r2SCAN+rVV10 gives AgMg2GaSe4 in I-42m (at 300 K) a lattice thermal conductivity κL in the a direction of 2.5 W/(m K), a b-direction phonon thermal conductivity kph of 2.5 W/(m K) and a lattice thermal conductivity along the c axis of 2.3 W/(m K). r2SCAN predicts that RhIrSi in F-43m, no. 216 has a DOS at the Fermi level of 0.75 per eV per atom. HSE06+SOC predicts that holes in RuAsP in Pmn21 has a Seebeck coefficient S at T = 300 K and doping concentration 1e+18 cm⁻³ of 548 uV/K, a Seebeck coefficient S at T = 300 K and doping concentration 1e+19 cm⁻³ of 355 uV/K, a Seebeck coefficient S at T = 300 K and doping concentration 1e+20 cm⁻³ of 188 uV/K and a Seebeck coefficient S at T = 300 K and doping concentration 1e+21 cm⁻³ of 75 uV/K. HSE06 predicts that CrNi3Sb4 in P-3m1, no. 164 has a calculated E_gap of 0.00 eV. r2SCAN+rVV10 with HSE06 band edges predicts that a tetragonal Mo2N(101) contact to orthorhombic LaLuO3(111) (remark: this method failed a lab check: a barrier's change between two metals on one substrate) has an n-type barrier height of 3.10 eV and a p-type barrier height of 3.46 eV. r2SCAN+rVV10 shifted to the HSE06 gap predicts that BiAs3S6 in P21/m has a calculated E_onset − Eg of 0.29 eV, a lowest photon energy with direct absorption coefficient α_dir ≥ 10 μm⁻¹ of 2.15 eV, an absorption coefficient at 589 nm from direct transitions of 8.5 per μm and an ideal PCE at 0.5 μm absorber thickness (direct transitions only) of 24.4 %. r2SCAN predicts that Lu4Hf3O12 in P-1, no. 2 has a stiffness matrix element C45 of -0.1 GPa, a stiffness matrix element C46 of 1.6 GPa and a stiffness matrix element C56 of 5.9 GPa. revPBE+D3 predicts that LiFePO4 in Pnma (remark: D3 may have made this false) has an E_form of -1.95 eV per atom. In experiments on it, the formation enthalpy is -1616 kJ/mol (high-temperature drop calorimetry).